Calculated properties

Formula  Space group  Case  lab value  Functional  Remark  Result
Mo2BC  Cmcm  -  -  r2SCAN  Its bands change steeply within kT of the Fermi level, as in a semimetal, so the values depend strongly on where the functional puts the bands' edges  ωp 4.9 eV; root mean square electron velocity on the Fermi surface 0.51 ×10⁶ m/s; D(EF) including both spins 0.36 per eV per atom; electron–phonon coupling constant λ 0.98; electron–phonon transport coupling constant λtr 1.48; energy below which phonons contribute 50% of the transport coupling constant λtr 12 meV
δ-SrSiO3  -  temperature: 300  -  HSE06  -  c-axis κl at T = 300 K obtained by solving the BTE at the HSE06 level 2.00 W/(m K)
dysprosium silver fluoride DyAg5F8  I-4  -  -  r2SCAN  -  heat of formation -2.11 eV atom⁻¹
hafnium niobium titanium carbide HfNbTi2C4  Cm  (010) surface plane, 4.7 Å thin film  -  GAM  -  work function Φ 3.85 eV
strontium iridium phosphide SrIrP  P213  (110) surface plane, top layer a half layer of Sr, then SrIrP  -  r2SCAN  -  work function Φ 2.19 eV
Ti-Ni compound Ti2Ni3  C2/m  in the unit cell of Ti2Pt3  -  SevenNet-l3i5 (machine-learned potential)  -  minimum optical phonon frequency ω_min at the Γ point (imaginary modes negative) -42.92 1/cm
niobium telluride Nb3Te  Pm-3n  (221) surface plane  -  r2SCAN  -  γ_surf 1.81 J/m^2
Sr2Au2Ga  C2/m  -  -  r2SCAN  -  principal component of the electric field gradient at the gallium site 5.50 ×10²¹ V/m²; quadrupole asymmetry parameter for gallium 0.09; magnitude of e²qQ/h at the Ga site 22.7 MHz; highest pure quadrupole resonance frequency of gallium 11.4 MHz
barium strontium aluminum silicide BaSrAl2Si2  P-3m1  -  -  r2SCAN  -  heat of formation -0.47 eV atom⁻¹
aluminum hafnium oxide Al2HfO5  Cmcm  interstitial Fe atom  -  r²SCAN, against HSE06's band edges  -  donor level below the CBM 1.82 eV; acceptor charge transition level referenced to the VBM 5.00 eV; deepest defect energy level (above the VBM or below the CBM, whichever is closer) 2.71 eV
copper osmium bromide CuOsBr6  C2/m  -  -  r²SCAN+rVV10  -  net magnetization 0.00 μB/atom
scandium titanium gold nitride Sc2TiAuN  P4/mmm  -  -  r2SCAN  -  L* 76; CIE 1976 a* coordinate 0.00; yellowness (b*) 3; C* (CIELAB color) 3
Ti-Ir-Zn compound TiIrZn2  Pmmn  -  -  r2SCAN  -  dNN(Ti–Ir) 2.60 Å; smallest zinc–zinc separation d_min 2.63 Å
F5 Li1 Se1  Cc  -  -  r²SCAN shifted to the HSE06 gap  -  direct-transition absorption onset at α = 1 × 10⁴ cm⁻¹ 7.21 eV; computed optical absorption onset relative to Eg 0.05 eV; direct-transition absorption onset at α = 10 × 10⁴ cm⁻¹ 7.25 eV; direct absorption coefficient at 589 nm 0.00 per μm; ideal PCE at 0.5 μm absorber thickness (direct transitions only) 0.0 %
Cl2 F1 Rb1  P4/mmm  neutral interstitial Li atom, 32-site supercell  -  r²SCAN+rVV10  -  net μ_spin per cell 1 μ_B; largest local spin magnetic moment μ_spin 0.410 μ_B
chalcopyrite AgInTe2  -  Ag interstitial  -  HSE06  -  (1+/0) defect level above the top of the valence band 0.99 eV; donor ionization energy (1+/0) 0.00 eV
In6 S1 Te5  Cm  -  -  HSE06+D3(BJ)  -  conduction-band effective mass 0.11 m0
K1 Se1 Tb1 Te1  R3m  -  -  r²SCAN+rVV10  -  electron density-of-states effective mass 1.4 m0; effective conduction band density of states (300 K) 4e+19 per cm³; CB1–CB2 separation 2.12 eV; hole effective mass mp* 0.60 m0; valence-band density-of-states effective mass 1.2 m0; hole effective density of states (Nv) at 300 K 3.3e+19 per cm³
O4 Si1 Ti1  I-4  -  -  PBEsol  without LO-TO splitting  highest optical phonon frequency at Γ 1071 1/cm
ZnO(10-10) on top of RbAlF4(100)  -  -  -  r²SCAN+rVV10  -  work of separation 0.869 J/m^2; closest atomic contact across the interface 1.90 Å; interface dipole -0.157 eV
Ni-Al compound NiAl  P213  -  NiAl (Pm-3m): Poisson's ratio = 0.313 (polycrystal, 295 K); NiAl (B2, Pm-3m): Young's modulus = 206 GPa; NiAl (Pm-3m): shear modulus = 76 GPa  PET-OMAD-S (machine-learned potential)  -  Voigt–Reuss–Hill shear modulus 78.56 GPa; VRH Young's modulus 201.3 GPa; elastic modulus C11 279.8 GPa; elastic modulus C12 90.29 GPa; elastic modulus C44 69.30 GPa; Poisson's ratio (Voigt–Reuss–Hill average) 0.281
nickel telluride NiTe  R-3m  -  -  LDA  -  minimum optical phonon frequency ω_min at the Γ point (imaginary modes negative) 83.96 1/cm
CsNbN2  Fd-3m  holes  -  r²SCAN + spin-orbit coupling  -  Seebeck coefficient at 600 K and a carrier concentration of 1e+18 cm⁻³ 706 μV/K; Seebeck coefficient at 600 K and a carrier concentration of 1e+19 cm⁻³ 507 μV/K; Seebeck coefficient at 600 K and a carrier concentration of 1e+20 cm⁻³ 309 μV/K; Seebeck coefficient at 600 K and a carrier concentration of 1e+21 cm⁻³ 114 μV/K
Cu(100) on top of SnF4(001), fit 2  -  -  -  r²SCAN+rVV10  -  closest atomic contact across the interface 2.05 Å; interface dipole -2.39 eV